How well do first-principles methods describe rock-salt NaF (Fm-3m)?

### Thermal expansion at 300 K
| source | value | notes |
|---|---|---|
| r²SCAN, quasi-harmonic to first order | 30.5 10⁻⁶/K | calculated |
| DFT-PBEsol | 31.93 10⁻⁶/K | calculated |
| PET-OMAD-S (machine-learned potential) | 34.96 10⁻⁶/K | calculated |
| DFT-PBE | 33.73 10⁻⁶/K | calculated |
| DFT (LDA) | 26.31 10⁻⁶/K | calculated |
| lab | 34.2 10⁻⁶/K | 295 K, compiled room-temperature measurements |
| lab | 36 10⁻⁶/K | NaCl type |

### Static dielectric constant
| source | value | notes |
|---|---|---|
| RPBE | 6.45 | calculated |
| HSE06+D3 | 4.53 | calculated |
| PBE0 | 5.22 | calculated |
| DFT-PBE | 5.44 | calculated |
| BLYP | 5.67 | calculated |
| DFT (LDA) | 4.64 | calculated |
| DFT-PBEsol | 5.171 | calculated |
| r²SCAN+D4 | 4.61 | calculated |
| B3LYP | 5.21 | calculated |
| PBE+D3 | 4.99 | calculated |
| DFT-r2SCAN | 4.68 | calculated |
| PBE+D3(BJ) | 4.894 | calculated |
| DFT-HSE06 | 5.23 | calculated |
| r²SCAN+D3 | 4.45 | calculated |
| lab | 5.07 | rock salt |
| lab | 4.9 | NaCl type |
| lab | 5.08 | 298 K, at 5 kHz |

### Entropy at 300 K
| source | value | notes |
|---|---|---|
| DFT (LDA) | 47.54 J/(K mol NaF) | calculated |
| DFT-PBE | 53.38 J/(K mol NaF) | calculated |
| PET-OMAD-S (machine-learned potential) | 52.32 J/(K mol NaF) | calculated |
| DFT-PBEsol | 51.32 J/(K mol NaF) | calculated |
| lab | 51.5 J/(mol K) | standard entropy, 298.15 K |
| lab | 51.46 J/(mol K) | standard entropy, 298.15 K |